formula & symmetry & system & experiment & functional & result \\
\hline
monoclinic BaBiO$_3$ & C2/m & - & a = 6.182, b = 6.136, c = 8.663 Å (monoclinic distorted perovskite, ceramic, 300 K, X-ray powder diffraction, on the paper's own axes); BaBiO3 (orthorhombic): density 7.88 g/cm³ & r2SCAN meta-GGA & unit-cell edge length a 10.65 Å; b lattice parameter 6.156 Å; unit cell dimension c 6.214 Å; calculated density 7.881 g/cm^3; average nearest-neighbor distance 2.262 Å; angle between the a and c axes of the conventional cell 125.3 deg \\
Ca$_3$PdSb$_2$ & Pnma & - & - & r2SCAN+rVV10 shifted to the HSE06 gap & refractive index n (λ → ∞) 3.50; electronic part of the relative permittivity (ε$_{el}$) 12.3; refractive index at 589 nm 3.75; long-wavelength birefringence 0.104; birefringence at a wavelength of 589 nm 0.499; direct optical absorption onset E$_{onset}$ at 1 μm⁻¹ 0.85 eV \\
Mg$_2$Pd$_3$Cu$_2$ & C2/m & - & - & r2SCAN meta-GGA & ratio of absorption cross-section to particle volume for a small sphere suspended in water at wavelengths of 400 to 700 nm 25 μm²/μm³; ratio of absorption cross-section to particle volume for a small sphere suspended in water at wavelengths of 700 to 1350 nm 5.2 μm²/μm³ \\
Zn$_3$InAlO$_6$ & R3m & electrons in the conduction band & - & HSE06+SOC & thermopower at 300 K for a doping level of 1e+18 cm⁻³ -341 μV/K; thermopower at 300 K for a doping level of 1e+19 cm⁻³ -158 μV/K; thermopower at 300 K for a doping level of 1e+20 cm⁻³ -44 μV/K \\
Ta$_{12}$Os$_3$Ru & I4/mmm & - & - & r2SCAN meta-GGA & calculated density 17.43 g/cm^3; average nearest-neighbor distance 2.788 Å; unit-cell edge length a 6.415 Å; unit cell dimension c 13.16 Å; mean bond length at the Ru site for 8-fold coordination 2.774 Å; mean bond length at the Os site for 8-fold coordination 2.775 Å \\
Li3NbO4 & P2/c & F on O's site, site 4g at 0.26 0.14 0.02 & - & r2SCAN with HSE06 band edges & free-to-bound emission linewidth at 300 K (hole capture in charge state 0) 0.74 eV \\
K$_2$RhH$_2$F$_8$ & P2$_1$/c & - & - & r2SCAN meta-GGA & EFG V$_{zz}$ (H) 2.83 ×10²¹ V/m²; H quadrupolar asymmetry parameter η$_Q$ 0.02; unsigned quadrupole coupling constant (QCC) of H 0.196 MHz; highest ν$_{NQR}$(H) 0.148 MHz \\
Li$_2$In & Cmcm & - & - & r2SCAN meta-GGA & ρλ product along the least favorable axis 23.6 ×10⁻¹⁶ Ω m² \\